In the gas phase, aluminum (Al) has an electron affinity of 0.43 eV as a free atom.

The element silicon (Si) has an electron affinity of 1.39 eV.